DFT results

orthorhombic RbPSe₆ (space group Pca2₁) (after r2SCAN+rVV10 structural relaxation) was studied in an optimally tuned hybrid with spin-orbit coupling, where its calculated lowest direct bandgap equals 3.09 eV. Within r2SCAN, monoclinic CsAlP₂O₇ (space group P2₁/c) is found to have a calculated lowest direct bandgap of 6.30 eV. orthorhombic Rb₂PdPt₂S₄ (space group Fmmm) was studied in r2SCAN+rVV10, where its calculated lowest direct bandgap equals 1.00 eV and its calculated electronic band gap E_g with SOC included equals 0.95 eV. Li5Nb5Rh5Tl2In3 (space group C2) was studied in HSE06, where its calculated lowest direct bandgap equals 1.35 eV and its calculated electronic band gap E_g with SOC included equals 1.12 eV. Within r2SCAN+rVV10, Li2Pt(OH)6 (space group P-3) is found to have a calculated lowest direct bandgap of 3.13 eV and a calculated electronic band gap E_g with SOC included of 3.06 eV. GaAlTeO6 (space group P42nm) was studied in HSE06, where its calculated lowest direct bandgap equals 3.69 eV. Within HSE06, Rb3Dy3HfSe8 (space group R-3m) (remark: 4f levels left out) is found to have a calculated lowest direct bandgap of 2.29 eV, a calculated electronic band gap E_g with SOC included of 2.12 eV and a calculated lowest direct energy gap with spin–orbit effects of 2.12 eV. Within HSE06, TlCaVBr6 (space group C2/c) is found to have a calculated lowest direct bandgap of 2.07 eV and a calculated electronic band gap E_g with SOC included of 1.91 eV. tetragonal InS (space group I4/mcm) was studied in HSE06, where its calculated lowest direct bandgap equals 0.69 eV. As measured, InS (orthorhombic, Pnnm) has a smallest direct gap of 2.58 eV (single crystal, 10 K, optical absorption). monoclinic Cd₂UO₅ (space group C2/c) was studied in HSE06, where its calculated lowest direct bandgap equals 3.91 eV, its calculated electronic band gap E_g with SOC included equals 3.62 eV and its calculated lowest direct energy gap with spin–orbit effects equals 3.62 eV. Within HSE06, orthorhombic Mg₂AlSbN₄ (space group Pmn2₁) is found to have a calculated lowest direct bandgap of 3.16 eV, a calculated electronic band gap E_g with SOC included of 3.15 eV, a density ρ of 4.22 g/cm³ and a decomposition energy (negative if stable) of 31 meV atom⁻¹. orthorhombic TlFeF₃ (space group Cmmm) was studied in HSE06, where its calculated lowest direct bandgap equals 3.07 eV and its calculated electronic band gap E_g with SOC included equals 2.87 eV. monoclinic Sn₃O₄ (space group P2₁/c) was studied in r2SCAN+rVV10, where its calculated lowest direct bandgap equals 2.36 eV and its calculated electronic band gap E_g with SOC included equals 2.07 eV. Experimentally, Sn3O4 (P21/c) has a band gap of 2.46 eV (powder, nanostructure, UV-vis diffuse reflectance). monoclinic KFeS₂ (space group C2/c) was studied in r2SCAN, where its calculated lowest direct bandgap equals 1.45 eV. Within HSE06, orthorhombic LiAc₄RhO₈ (space group Cmmm) is found to have a calculated lowest direct bandgap of 1.85 eV. orthorhombic Ga₂Te₅ (space group Cmc2₁) was studied in HSE06, where its calculated lowest direct bandgap equals 1.34 eV and its calculated electronic band gap E_g with SOC included equals 1.15 eV. Experimentally, Ga2Te5 (I4/m) has a smallest direct gap of 1.36 eV (film, optical absorption corrected for scattering). orthorhombic Ba₂GeO₄ (space group Pna2₁) was studied in HSE06, where its calculated lowest direct bandgap equals 5.83 eV. triclinic C₈H₁₄N₆S₂Zn (space group P-1) was studied in r2SCAN+rVV10, where its calculated lowest direct bandgap equals 1.97 eV. LiH (space group F-43m) was studied in HSEsol, where its calculated lowest direct bandgap equals 6.33 eV, its density ρ equals 0.69 g/cm³ and its decomposition energy (negative if stable) equals 64 meV atom⁻¹. When LiH (Fm-3m) is measured, the density is 0.78 g/cm³ (288 to 293 K). monoclinic NH₄VBP₂O₈(OH) (space group P2₁/c) was studied in r2SCAN+U, where its calculated lowest direct bandgap equals 1.75 eV. Within HSE06, rhombohedral KInSbH (space group R3m) is found to have a calculated lowest direct bandgap of 1.54 eV, a calculated electronic band gap E_g with SOC included of 1.28 eV and a calculated lowest direct energy gap with spin–orbit effects of 1.30 eV. monoclinic LaUSe₄ (space group C2/m) was studied in r2SCAN+rVV10, where its calculated lowest direct bandgap equals 1.16 eV and its calculated electronic band gap E_g with SOC included equals 0.88 eV. MgZn4S5 (space group I-4) was studied in HSE06, where its calculated lowest direct bandgap equals 3.64 eV. orthorhombic K₂NaAlAs₂ (space group Ibam) was studied in HSE06, where its calculated lowest direct bandgap equals 2.17 eV and its calculated electronic band gap E_g with SOC included equals 1.95 eV. Within HSE06, orthorhombic Ba₃Al₂Sb₄ (space group Pnma) is found to have a calculated lowest direct bandgap of 1.21 eV, a calculated electronic band gap E_g with SOC included of 0.86 eV and a calculated lowest direct energy gap with spin–orbit effects of 1.01 eV. trigonal Tl₂Zr(PO₄)₂ (space group P-3) was studied in HSE06, where its calculated lowest direct bandgap equals 5.30 eV, its calculated electronic band gap E_g with SOC included equals 5.08 eV and its calculated lowest direct energy gap with spin–orbit effects equals 5.12 eV. Within HSE06, monoclinic C₁₄H₁₀BrNO₂ (space group Cc) is found to have a calculated lowest direct bandgap of 3.89 eV and a calculated electronic band gap E_g with SOC included of 3.86 eV. Within HSE06, tetragonal AlPO₄ (space group I-4) is found to have a calculated lowest direct bandgap of 7.67 eV. Within HSE06, NaFeBr4 (space group P-42c) is found to have a calculated lowest direct bandgap of 3.16 eV. Ac2HgO4 (space group C2/m) was studied in HSE06, where its calculated lowest direct bandgap equals 3.78 eV, its calculated electronic band gap E_g with SOC included equals 3.46 eV and its calculated lowest direct energy gap with spin–orbit effects equals 3.70 eV. gamma-TaON was studied in r2SCAN, where its calculated lowest direct bandgap equals 2.88 eV and its calculated electronic band gap E_g with SOC included equals 2.63 eV. Experimentally, TaON (C2/m) has a smallest direct gap of 2.59 eV (powder, optical) and an optical gap of 2.15 eV (roughly, at an unstated temperature). Within HSE06, K2Dy4Cu4S9 (space group C2/m) (remark: 4f levels left out) is found to have a calculated lowest direct bandgap of 1.99 eV and a calculated electronic band gap E_g with SOC included of 1.77 eV.